Task: estimate the r²SCAN+rVV10 result for Ag2 As1 Cl6 K1 (R3).
Answer: formation energy per atom -1.03 eV atom⁻¹

Task: estimate the DFT (r2SCAN) result for Rh3GeBi2 (Cmc21).
Answer: ρλ along the worst axis 28.6 ×10⁻¹⁶ Ω m²

Task: estimate the DFT (r2SCAN) result for P1 Pt1 Se2 Y4 (P2/m).
Answer: elastic shear modulus 39.5 GPa, Young's modulus (Y) 101 GPa, Poisson's ratio σ 0.28, mass per unit volume 6.38 g/cm3, K 77.7 GPa and universal elastic anisotropy (AU) 0.71

Task: estimate the DFT (r2SCAN) result for cubic scandium trihydride.
Answer: bulk modulus K 117 GPa
Experiment gives ScH3 (hexagonal (hcp metal sublattice)) a bulk modulus of 103 GPa (pressure derivative 2.6, equation of state fit).

Task: estimate the r²SCAN+rVV10 result for melt-quenched amorphous Hf0.53Sr0.47O1.53 (remark: a learned potential made the glass).
Answer: average Born effective charge of Hf 4.46 e, average Born effective charge of O -2.32 e and average Born effective charge of Sr 2.51 e

Task: estimate the r²SCAN+rVV10 result for Hf1 K4 Se4 (P4_2/nmc).
Answer: mean atoms-in-molecules (AIM) basin volume for K 23.5 Å3, mean atoms-in-molecules (AIM) basin volume for Hf 15.4 Å3 and mean atoms-in-molecules (AIM) basin volume for Se 48.9 Å3

Task: estimate the r²SCAN + SOC result for CdI2-type cobalt dioxide.
Answer: magnetocrystalline anisotropy constant 0.65 MJ/m³ and MAE 0.12 meV per magnetic atom

Task: estimate the r²SCAN+rVV10 result for single-layer gallium telluride/scandium(0001) (remark: the sheet didn't stay whole).
Answer: energy per unit area to separate the interface into unrelaxed slabs 2.864 J m⁻², vertical distance between the monolayer and the surface 2.316 Å, contact work function 3.518 eV and ΔE_vac on adding the sheet 0.911 eV

Q: What does DFT (r2SCAN) give for Ca2Ir3ZnGe4 (P-4m2)?
A: The electronic density of states at the Fermi level N(EF) is 0.52 per eV per atom.

Q: What does rSCAN give for SnSe (P3m1)?
A: The electronic DOS in a window of about ±0.2 eV centered on the Fermi energy is 0.038 states/eV per atom.

Task: estimate the r²SCAN+U result for a random mixed crystal of LaTi0.625Ga0.375O3 (Pnma).
Answer: average first-neighbour Ti–O interatomic distance 2.04 Å and average first-neighbour Ga–O interatomic distance 2.00 Å

Task: estimate the DD-r²SCANH with spin-orbit coupling result for chalcopyrite ZnSiP2 (I-42d).
Answer: calculated band gap Eg 2.06 eV
Measurements on it find a band gap of 2.13 eV (77 K, pseudodirect, possibly indirect or defect-related; E perpendicular to c, absorption).

Q: What does rVV10 give for Ca2MnI6 (P-31m) (remark: doubtful)?
A: The directional harmonic mean hole mass ⟨1/mh*⟩⁻¹ is 0.945 mₑ.

Q: What does r²SCAN+U give for TiO (P-62m)?
A: The average linear CTE at 1000 K is 11.7 ppm/°C and the average linear CTE at 1300 K is 11.9 ppm/°C.

Task: estimate the DFT (r2SCAN) result for Cu1 Ti2 Zr1 (P4/mmm).
Answer: bare conduction-electron plasma energy Ep 2.98 eV, lowest unscreened intraband plasma energy over electric-field directions 2.31 eV, lowest plasmon energy ħω_pl 15.83 eV, plasmonic figure of merit −ε′/ε″ at 633 nm 0.17, solar energy absorption of an opaque layer 37 % and VLT (10 nm film) 21 %

Task: estimate the PET-MAD-S 1.6+D3(BJ) (machine-learned potential) result for PbF4 (C2/c).
Answer: volume 12.3 Å^3/atom
Experimentally, PbF4 (I4/mmm) has a volume of 14.48 Å³/atom (diffraction).

Task: estimate the PBE0 result for a pair made of Ti incorporated on the Hf sublattice and Zr incorporated on the Hf sublattice (TiHf–ZrHf) in monoclinic hafnia (P2_1/c).
Answer: Eb ((Ti_Hf–Zr_Hf)• from Ti_Hf• + Zr_Hf×, positive if bound) -0.01 eV, Eb ((Ti_Hf–Zr_Hf)× from Ti_Hf× + Zr_Hf×, positive if bound) 0.01 eV, Eb ((Ti_Hf–Zr_Hf)′ from Ti_Hf′ + Zr_Hf×, positive if bound) 0.02 eV and Eb ((Ti_Hf–Zr_Hf)′′ from Ti_Hf′′ + Zr_Hf×, positive if bound) 0.06 eV

Task: estimate the DFT (r2SCAN) result for TbRuSi (Pnma).
Answer: ħω_p,a 2.0 eV, ħω_p,b 3.4 eV and c-axis plasma frequency 3.0 eV

Task: estimate the DFT (r2SCAN) result for a (100)-oriented surface of Cu2 S2 Se1 Si1 (Imm2).
Answer: surface formation energy 0.35 J m⁻²

Q: What does r²SCAN with HSE06 band edges give for O incorporated on the As sublattice (OAs) in As4 Cd1 Ga4 S1 (R3m) (Wyckoff site 3a, (x, y, z) = (0, 0, 0.05), atomic chemical potentials minimizing the defect formation energy) (remark: further charges may be stable)?
A: The formation energy (charge +1, Fermi level at VBM) is 1.59 eV, the formation energy (charge 0, Fermi level at VBM) is 2.46 eV and the formation energy (charge -1, Fermi level at VBM) is 3.17 eV.

Q: What does PET-OMat-S (machine-learned potential) give for O12 Re1 U3 (Im-3m) (+1.5% (110) biaxial strain)?
A: The strain energy is 4.580 meV/atom and the average in-plane stress (σxx + σyy)/2 (tensile > 0) is 2.784 GPa.

Q: What does r²SCAN+rVV10 give for chalcopyrite MgSnSb2?
A: The calculated direct band gap with SOC is 0.62 eV.

Task: estimate the DFT (r2SCAN) result for the Sr 3d photoelectron line of S1 Se5 Sr6 (C2/m) (reference: strontium, in space group 225).
Answer: binding energy with respect to the top of the valence band 132.38 eV, core-level binding energy shift -1.82 eV, core-level binding energy shift due to initial-state effects -3.08 eV and core-hole screening contribution to the binding energy shift 1.26 eV

Q: What does DFT (r2SCAN) give for Sn3Ge7Si2 (Cm) (+2% biaxial strain in the (010) plane)?
A: The volume is 25.9 Å^3/atom.

Q: What does DFT (r2SCAN) give for K3Tb(PO4)2 (P21/m)?
A: The mean vibrational wavenumber of the K sublattice is 142 cm^-1, the mean vibrational wavenumber of the Tb sublattice is 132 cm^-1, the mean vibrational wavenumber of the P sublattice is 644 cm^-1 and the mean vibrational wavenumber of the O sublattice is 481 cm^-1.

Q: What does DFT (r2SCAN) give for Gd1 O2 Y1 (R-3m)?
A: The shortest Gd–O bond length is 2.23 Å and the shortest Y–O bond length is 2.32 Å.

Q: What does DFT (r2SCAN) give for Tb2FeNiSi2 (Pmn21) (remark: 4f levels left out)?
A: The calculated band gap Eg is 0.00 eV.

Q: What does r²SCAN+rVV10 give for the neutral Cu interstitial (Cu_i) in Al1 As1 Ga1 Sb1 (P-4m2) (32-atom simulation cell)?
A: The calculated largest Eg near the Fermi energy is 0.293 eV and the calculated highest occupied to lowest unoccupied eigenvalue gap is 0.000 eV.

Task: estimate the DFT (r2SCAN) result for melt-quenched amorphous Sn0.61Zn0.24Ga0.15O1.685 (remark: a learned potential made the glass).
Answer: low-frequency dielectric constant 14.416

Task: estimate the r²SCAN+rVV10 with HSE06 band edges result for a vacancy on the S sublattice (VS) in MgAl2S4 (magnesium thioaluminate) (R-3m) (growth environment most conducive to this defect, lattice site 6c (0, 0, 0.3)) (remark: further charges may be stable).
Answer: defect formation energy with EF halfway between the VBM and CBM 1.14 eV

Task: estimate the hybrid DFT (HSE06) result for Ag incorporated on the Cd sublattice (AgCd) in CdGeN2 (cadmium germanium nitride) (I-42d) (10% Ag substitution) (remark: doubtful).
Answer: calculated largest Eg near the Fermi energy 1.048 eV

Task: estimate the DFT (PBEsol) result for I2 K1 Tl1 (R3m) (constrained to the RbTlI2 lattice).
Answer: static relative permittivity 11.4